DFT results

Q: What does r2SCAN give for IrMo2Pt in Pmm2, No. 25?
A: The unscreened plasma energy of free electrons is 5.80 eV, the least unscreened plasma energy over polarisations is 4.64 eV, the lowest plasmon is 13.01 eV, the sunlight absorbed by an opaque piece is 38 %, the daylight through a 10 nm film is 12 % and the width of hyperbolic range is 0.00 eV.

Task: estimate the r2SCAN result for gamma-BaO6P2.
Answer: mean Bader basin volume (Ba) 24.1 Å³, mean Bader basin volume (P) 2.9 Å³ and mean Bader basin volume (O) 16.0 Å³

Q: What does r2SCAN give for the 119Sn Mössbauer spectrum of CuNiPtSn in Pmmm, No. 47?
A: The isomer shift against CaSnO3 or SnO2 (Sn) is 1.37 mm/s, the quadrupole splitting (Sn) is 0.36 mm/s, the field gradient Vzz (Sn) is -4.37 ×10²¹ V/m² and the field gradient's asymmetry (Sn) is 0.09.

Q: What does r²SCAN+rVV10 give for kesterite-type Ag2GeS4Zn?
A: The formation energy is -0.47 eV per atom.
In the lab, Ag2GeS4Zn (phase not stated) shows a formation enthalpy of -448.9 kJ/mol (298.15 K, from equilibrium with GeS, Ge and ZnS, extrapolated from about 500 K, EMF of galvanic cells).

Task: estimate the LDA result for Ge7Si in P-4m2, No. 115 (-3% uniaxial strain along [110], other dimensions held).
Answer: lowest optical phonon at the zone centre (negative if imaginary) 65.09 cm⁻¹

Q: What does HSE06+D3 give for CaClMgSb in R-3m, No. 166?
A: The lowest optical phonon at the zone centre (negative if imaginary) is 64.50 cm⁻¹.

Task: estimate the r²SCAN+U result for CrCsO7V2 in P2/c, No. 13 (at 600 K).
Answer: lattice thermal conductivity (a) 0.89 W/(m K), lattice thermal conductivity (b) 2.3 W/(m K) and lattice thermal conductivity (c) 3.0 W/(m K)

Task: estimate the HSE06 + SOC result for holes in TaO2 in I41/a.
Answer: Seebeck coefficient at 900 K (doping 1e+18 per cm³) -125 μV/K, Seebeck coefficient at 900 K (doping 1e+19 per cm³) 578 μV/K, Seebeck coefficient at 900 K (doping 1e+20 per cm³) 414 μV/K and Seebeck coefficient at 900 K (doping 1e+21 per cm³) 218 μV/K

Task: estimate the r²SCAN-L result for gamma-CuI.
Answer: formation energy -0.15 eV per atom
In the lab, it shows a formation enthalpy of -67.8 kJ/mol, or -0.351 eV/atom (marshite, 298 K).

Task: estimate the CHGNet 0.3.0+D3(BJ) (machine-learned potential) result for F4Sn in C2/c, No. 15.
Answer: volume 11.5 Å³ per atom
Experimentally, F4Sn (I4/mmm) has a volume of 13.01 Å³/atom (diffraction).

Task: estimate the r²SCAN+rVV10 result for P-6m2 LiPd(10-10) on R-3m NaHF2(01-12) (remark: this method failed a lab check: work of separation).
Answer: work of separation 0.497 J/m²

Task: estimate the r2SCAN result for ReIr2 in Cmcm.
Answer: permittivity at 633 nm (ε1) 4.4 and permittivity at 633 nm (ε2) 35